hybrid DFT (HSE06) gives trigonal Ba3CeFe2O8 (#164) a sizes of the largest moments within atomic spheres (Fe) of 3.67 μB and a sizes of the largest moments within atomic spheres (O) of 0.25 μB.
DFT (r2SCAN) gives tetragonal Mg2Pt4CuSi3 (#115) a states at Fermi level with spin-orbit coupling of 0.31 per eV per atom and a cohesive energy with spin-orbit coupling of 4.81 eV/atom.
optB86b-vdW predicts that orthorhombic SrCaPb (#62) has a volume of 34.9 Å³ per atom. When SrCaPb (Pnma) is measured, the volume is 35.84 Å³/atom (diffraction).
rVV10 gives thiourea (CH4N2S) (#62) (+2.4% strain along the [001] axis, no transverse cell relaxation) a calculated band gap of 3.18 eV.
DFT (PBEsol) gives Sn(Sb) in orthorhombic In4N2PSb (#38) (1/4 substitution) a substitution energy of -0.19 eV.
DFT (r2SCAN) gives orthorhombic LaAuGa2Al (#44) (remark: metallic, and in good metals electrons carry most of the heat) a bulk over shear modulus of 1.88, a longitudinal sound speed of 4.38 km/s, a transverse sound speed of 2.44 km/s, a mean sound speed of 2.72 km/s, a Debye temperature of 295 K and a minimum lattice thermal conductivity of 0.69 W/(m K).
DFT (r2SCAN) predicts that the 119Sn Mössbauer spectrum of rhombohedral SrMg2Cu2Sn2 (#166) has an isomer shift against CaSnO3 or SnO2 (Sn) of 1.76 mm/s, a quadrupole splitting (Sn) of -0.17 mm/s, a field gradient Vzz (Sn) of 2.07 ×10²¹ V/m² and a field gradient's asymmetry (Sn) of 0.00.
DFT (r2SCAN) gives bcc sodium a highest phonon frequency of 136 cm-1, a mean phonon frequency of 90 cm-1, a Debye temperature of the mean phonon frequency of 172 K, a widest phonon gap of 0 cm-1, a zero point energy of 16.7 meV/atom and an isochoric specific heat at 298 K of 1.07 J/(g K). As measured, Na (Im-3m) has a Debye temperature of 158 K (low-temperature value).